Calculated properties

crystal & symmetry & system & functional & remark & result & experiment \\
\hline
Cu$_{2}$AlBS$_{4}$ & I$\bar{4}$ & - & r2SCAN & - & atomic volume 16.1 A^3/atom & - \\
La$_{3}$Pd$_{2}$Ag$_{3}$ & Cmcm & - & r2SCAN & - & occupation n_4d per Ag atom 9.7; mean energy of the filled silver 4d states measured from the Fermi level -5.15 eV & - \\
BaAg(SeO$_{3}$)$_{2}$ & C2/c & - & r2SCAN shifted to the HSE06 gap & - & index of refraction at 589 nm along a principal axis tilted 19° from a 1.75; index of refraction at 589 nm for light polarized 19° from the c-axis 2.03; refractive index for 589 nm light polarised parallel to the b-axis 2.98 & - \\
TiCoPtIn & F-43m & - & r2SCAN & - & unscreened free-carrier plasma energy ħω_p 2.02 eV; lowest plasmon energy 13.84 eV; threshold photon energy ħω_ib for interband absorption 0.74 eV; solar-weighted absorptance of an optically thick sample 49 %; luminous transmittance T$_{lum}$ for a 10 nm thin film 19 %; average interband ε₂ between 800 and 2500 nm 15 & - \\
AgVOF4 & P21/c & - & r2SCAN & - & E$_{form}$ -2.47 eV atom⁻¹ & - \\
SO$_{2}$ & Aea2 & at 2 GPa & BEEF-vdW & without LO-TO splitting & highest optical phonon frequency at Γ 1245 cm-1 & SO2 (Aea2) at ambient pressure: highest zone-centre phonon = 1322 cm⁻¹ (infrared absorption) \\
K$_{2}$PtICl$_{3}$ & Amm2 & - & r2SCAN+rVV10 & - & energy above the hull (EAH) 50 meV per atom; cohesive energy E$_{c}$ 3.37 eV atom⁻¹; calculated density 3.97 g/cm3; formation energy per atom including spin-orbit coupling -1.445 eV atom⁻¹ & - \\
C15H17ClCuN2O2 & P-1 & - & HSE06 & - & largest sphere-integrated Cu moment magnitude 0.69 μ_B & - \\
La6SbSe2S3 & C2/m & - & r2SCAN+rVV10 & - & main component V$_{zz}$ of the EFG tensor at Sb -1.18 ×10²¹ V/m²; η of the EFG at Sb 0.84; abs(C$_{Q}$) for Sb 15.5 MHz; highest NQR transition frequency for Sb 4.21 MHz; main component V$_{zz}$ of the EFG tensor at Se -1.32 ×10²¹ V/m²; η of the EFG at Se 0.72 & - \\
Ca$_{2}$AgGa$_{5}$ & Cmcm & - & r2SCAN & - & width of the hyperbolic frequency range 0.00 eV; average interband ε₂ between 800 and 2500 nm 41 & - \\
MgZnSe$_{2}$ & Pmn2$_{1}$ & interstitial Se & HSE06 & - & (+/0) charge transition level above the VBM 0.45 eV; (+/0) charge transition level below the CBM 2.55 eV; (0/2-) charge transition level above the VBM 2.79 eV; (0/2-) charge transition level below the CBM 0.22 eV & - \\
Ba3SbO6 & P21/c & - & r2SCAN & - & closest Sb–O contact distance 1.99 angstrom; closest Ba–O contact distance 2.57 angstrom & - \\
La$_{3}$RhC$_{4}$(20$\bar{1}$) slab & C2/m & - & r2SCAN & - & workfunction 2.85 eV & - \\
LaTaON$_{2}$ & Fmmm & - & r2SCAN & - & computed VBM–CBM gap 0.99 eV & LaTaON2 (perovskite): optical gap = 2.0 eV (powder, 298 K, diffuse reflectance onset) \\
Ti$_{4}$NiInN$_{2}$ & P$\bar{6}$m2 & - & r2SCAN & - & magnetic moment at the Ni site 0.14 μ_B & - \\
CaB$_{2}$C$_{2}$ & I4/mcm & - & r2SCAN & - & electron DOS effective mass 1.1 m0; effective density of states for electrons at T = 300 K 2.7e+19 cm^-3; gap to the next-higher conduction band 2.81 eV; m$_{h}$* 0.54 m0; m$_{dh}$* 1.7 m0; valence-band effective DOS at 300 K 5.7e+19 cm^-3 & - \\
In$_{2}$SeS$_{2}$ & I4$_{1}$md & - & r2SCAN+rVV10 shifted to the HSE06 gap & - & ordinary index n$_{o}$ at 589 nm (E ⊥ c) 2.37; index of refraction for c-polarized light (589 nm) 2.41 & - \\
Sc4BiTe4 & C2/m & - & OFR2 & - & average DOS within approximately ±0.2 eV of the Fermi level 0.382 states/eV per atom & - \\
Pd2Cu & I4/mmm & - & r2SCAN & - & CIELAB lightness 85; colour parameter a* -1; b* coordinate in CIELAB colour space 6; CIE 1976 a,b chroma 6 & - \\
SrB$_{2}$S$_{4}$ & P2$_{1}$/c & self-localized electron & r2SCAN & - & stabilisation energy of the self-trapped state 0.72 eV; energy level below the conduction band minimum 2.08 eV; lattice distortion energy 1.36 eV & - \\
Cs2PdI3Br & Amm2 & - & r2SCAN+rVV10 shifted to the HSE06 gap & - & zero-frequency electronic refractive index 1.90; high-frequency dielectric constant ε$_{∞}$ 3.59; n at 589 nm 2.01; long-wavelength birefringence 0.299; Δn at 589 nm 0.431; lowest photon energy with direct absorption coefficient α$_{dir}$ ≥ 1 μm⁻¹ 2.78 eV & - \\
amorphous Al-doped SiO$_{2}$ (19 cation % Al) & - & - & r2SCAN+rVV10 & a learned potential made the glass & Cahill minimum lattice thermal conductivity at 300 K 1.1 W/(m·K); high-temperature minimum thermal conductivity (Cahill model) 1.2 W/(m·K); longitudinal wave velocity 6.10 km/s; transverse speed of sound 3.62 km/s & - \\
K$_{2}$RuBr$_{6}$ & C2/m & - & PBEsol & - & net spin moment 0.22 Bohr magnetons per atom & - \\
SrLa$_{2}$O$_{4}$ & Fd$\bar{3}$m & self-trapped hole (STH) & r2SCAN & - & stabilisation energy of the self-trapped state 0.55 eV & - \\